Simulation summary

Q: What does PBEsol give for α′-Ag3In (Pm-3m) (remark: doubtful)?
A: The density of states within about 0.2 eV of the Fermi level is 0.296 states/eV per atom.

Q: What does PBEsol give for Zr5CuBi3 (P6_3/mcm)?
A: The mean linear thermal expansion at 300 K in the full quasi-harmonic approximation by PBEsol is 10.8 10⁻⁶/K and the share of the other modes' expansion at 300 K that stiffening modes cancel, by PBEsol is 0.0 %.

Q: What does PBEsol give for InGaMgO4 (R3m) ((0001)-plane biaxial strain: +3%)?
A: The static dielectric constant is 10.

Q: What does PBEsol+DMFT at 600 K, paramagnetic give for Ca4MnO5 (C2/m) (double counting: following, kelvin: 600)?
A: The gap of the paramagnet by DMFT is 4.9 eV, the paramagnet's largest lasting local moment along one axis by DMFT is 4.9 μB and the largest instantaneous local moment along one axis by DMFT is 4.88 μB.

Q: What does PBE give for NbCo2Cu (P4/mmm)?
A: The density of states within about 0.2 eV of the Fermi level is 0.672 states/eV per atom and the mean Fermi velocity is 1.747 10⁵ m/s.

Q: What does MACE-MPA-0 (machine-learned potential) give for WMoNi6 (P-6m2)?
A: The elastic constant C44 is 75.98 GPa and the highest zone-centre vibration of the computed cell is 219.1 cm⁻¹.

Q: What does PBEsol give for greenockite (cadmium sulfide) (at a pressure of 3 GPa)?
A: The hole mass (harmonic mean over directions) is 0.327 m_e, the shear modulus (Hill average) is 14.58 GPa, the Young's modulus (Hill average) is 41.06 GPa, the elastic constant C11 is 94.97 GPa and the elastic constant C12 is 67.82 GPa.
Experimentally, CdS (P63mc) at ambient pressure has a hole mass of 0.8 m_e (300 K) and a C11 of 85.6 GPa. Experimentally, CdS (hexagonal, P63mc) at ambient pressure has a shear modulus of 15 GPa (polycrystal, 293 K), a Young's modulus of 42 GPa (polycrystal, 293 K) and a C12 of 58.1 GPa (single crystal).

Q: What does PBE+D3(BJ) give for Zr2N2ClBr (Pmm2)?
A: The static dielectric constant is 17.

Q: What does MACE-MPA-0 (machine-learned potential) give for NbMo3N4 (P-6m2)?
A: The lowest optical phonon at the zone centre (negative if imaginary) is 96.05 cm⁻¹.

Q: What does VASP (PBEsol with hybrid band edges) give for InP doped to 10^20.25 cm⁻³ with zinc, grown at 1000 °C in 10^−1 bar of hydrogen with the anion chemical potential a fraction 0.33 of the way from the anion-poor to the anion-rich limit, and subsequently annealed at 475 °C?
A: The log10 of the holes per cm³ is 18.79, the acceptor level is 0.0341 eV, the log10 of the compensating charge per cm³ is 19.84 and the supersaturation is 0.0823 eV.

Q: What does PBE give for NaSbF6 (Fm-3m) (at 2.5 GPa)?
A: The volume is 18 Å³ per atom.
Experiment gives NaSbF6 (Fm-3m) at ambient pressure a volume of 17.13 Å³/atom (diffraction).

Task: estimate the rev-vdW-DF2 result for NbHS2 (R3m).
Answer: net magnetic moment 0.0 μB per atom

Task: estimate the r²SCAN result for Rb2PbGeBr6 (Pc).
Answer: density 4.23 g/cm³ and cohesive energy 2.93 eV/atom

Task: estimate the r2SCAN+rVV10 result for K4H2S (R-3m).
Answer: density 1.60 g/cm³ and cohesive energy 2.26 eV/atom

Q: What does r2SCAN+rVV10 give for CsAuCl3 (P-42_1c)?
A: The formation energy is -1.2 eV per atom.

Q: What does r2SCAN+U give for V2ReBr8 (C2/m)?
A: The density is 5.00 g/cm³ and the energy above competing phases is 70 meV/atom.

Q: What does r²SCAN give for Pt (Fm-3m) (at 5 GPa)?
A: The volume is 15 Å³ per atom.
Experiment gives Pt (Fm-3m) at ambient pressure a volume of 15.09 Å³/atom (diffraction).

Q: What does PBEsol give for face-centered cubic gold ((001)-plane biaxial strain: -1%)?
A: The calculated band gap is 0.0 eV.
When unstrained Au (Fm-3m) is measured, the band gap is 0 eV (a metal, no gap).

Q: What does HSE06 with charge correction, band edges from PBE+U corrected to HSE06 give for Sr in 400 nm of Ga20In16N36, doped to 3e16 cm⁻³?
A: The level above the valence edge is 0.7887 eV.

Q: What does RPBE give for cubic SrTiO3 (Pm-3m) (+1% biaxial strain in the (111) plane)?
A: The calculated band gap is 1.7 eV.
As measured, unstrained SrTiO3 (Pm-3m) has a band gap of 3.2 eV (298 K).

Task: estimate the HSE06+D3 result for UTeO6 (R-3).
Answer: formation energy -2.0 eV per atom

Q: What does r²SCAN give for hcp scandium (P6_3/mmc)?
A: The resistivity times mean free path, ρλ (in the basal plane) is 14.90 10⁻¹⁶ Ω m² and the resistivity times mean free path, ρλ (along c) is 5.106 10⁻¹⁶ Ω m².

Q: What does r²SCAN give for AlB2-type scandium diboride?
A: The volume is 10 Å³ per atom.
Measurements on ScB2 (P6/mmm) find a volume of 10.08 Å³/atom (diffraction).

Q: What does r2SCAN+rVV10 give for PbIr2Se3 (P2_1)?
A: The net magnetic moment is 0.0 μB per atom.